- InAgTe2 chalcopyrite: GGA-PBEsol calculated band gap 0.08 eV; vs expt.: band gap 1.04 eV
- YKFr2Cl6 [Fm-3m]: r²SCAN+rVV10 density 3.81 g/cm³, energy above competing phases -7 meV/atom
- ReFeO4 [I4_1md]: r²SCAN+U energy of formation -1.72 eV/atom
- HgCd2La3 [P-3m1]: PET-MAD-S 1.6 (machine-learned potential) bulk modulus 49 GPa
- NiSe [P6_3/mmc], cell parameters taken from NiS: r²SCAN (remark: doubtful) mean Fermi velocity 4.477 10⁵ m/s
- HgCs2Ge4 [Pmmn]: r²SCAN+rVV10 volume 34.1 Å³/atom
- AlCuY [P-62m]: r²SCAN shear modulus 46.9 GPa, Young's modulus 120 GPa
- Janus SnSSe [P3m1], +3% biaxial strain in the (0001) plane, other dimensions held: r²SCAN+D3(BJ) energy relative to the unstrained cell 19.35 meV/atom, mean in-plane stress, positive in tension 4.037 GPa
- B2 CoAl [Pm-3m], +1.5% uniaxial strain along [110]: GGA-PBEsol density of states within about 0.2 eV of the Fermi level 0.414 states/eV per atom, Drude plasma energy (mean over directions) 4.008 eV, resistivity times mean free path, ρλ (mean over directions) 17.17 10⁻¹⁶ Ω m², energy relative to the unstrained cell 2.557 meV/atom, uniaxial stress, positive in tension 4.764 GPa
- ReCrV2B4 [Pmm2]: GGA-PBE density 8.72 g/cm³, cohesive energy 6.60 eV/atom, states at Fermi level 0.56 per eV per atom
- TiHfCN [P4/mmm]: GGA-PBE bulk modulus 258 GPa
- anti-PbCl2-type Cs2S: r²SCAN+rVV10 calculated band gap 2.79 eV
- PdKGe [P4/nmm]: r²SCAN net moment 0.00 μB/atom
- CrMn2BrCl5 [P1]: r²SCAN+U+rVV10 spin polarisation of a current along its best direction 0.0 %, largest altermagnetic splitting 0.00 eV, mean altermagnetic splitting 0.000 eV
- MnNiK2Cl6 [P4/mmm]: r²SCAN+U largest atomic moment 4.40 μB, magnetisation 0.00 T, lead of parallel spins over the best other order -94 meV per magnetic atom
- rock-salt YN [Fm-3m]: GGA-PBEsol density 5.97 g/cm³; vs expt.: density 5.9 g/cm³ (cubic, theoretical (fully dense) density)
- In2Zn2MgO6 [R3m], +2.4% biaxial (0001) strain at constant perpendicular cell length: GGA-PBE hole mass (harmonic mean over directions) 2.977 m_e, energy relative to the unstrained cell 14.88 meV/atom, mean in-plane stress, positive in tension 6.971 GPa
- MgHgS2 [P-4m2], +2% biaxial strain in the (001) plane, other dimensions held: r²SCAN calculated smallest direct gap 1.417 eV
- rutile PdO2: r²SCAN (remark: the magnetic order is undecided) largest atomic moment 0.05 μB, magnetisation 0.05 T, size of the spin polarisation at Fermi level 29 %, lead of parallel spins over the best other order 0.0 meV per magnetic atom
- FeTl3I2F4 [P4/mmm]: r²SCAN density-of-states mass of the electrons 18.51 mₑ, electron mass in the lightest direction 40.33 mₑ, electrons' distance to the next band at their edge 0.25 eV, density-of-states mass of the holes 3.40 mₑ, hole mass in the lightest direction 0.51 mₑ, holes' distance to the next band at their edge 0.00 eV
- Sb4Se3S3 [Pmc2_1]: HSE calculated band gap 1.50 eV; vs expt.: Sb4Se3S3 (alloy, Pnma): band gap 1.33 eV (nanostructure, optical absorption)
- Fe2Sr3O5 [Immm], double counting: following, kelvin: 600: PBEsol+DMFT at 600 K magnetic ions' share of the states at the poorer edge of that gap 63 %
- Sn3PdBa [I4mm]: linear response in r²SCAN electron-phonon coupling λ 0.36
- B2 OsHf: rev-vdW-DF2 (remark: doubtful) mean Fermi velocity 6.808 10⁵ m/s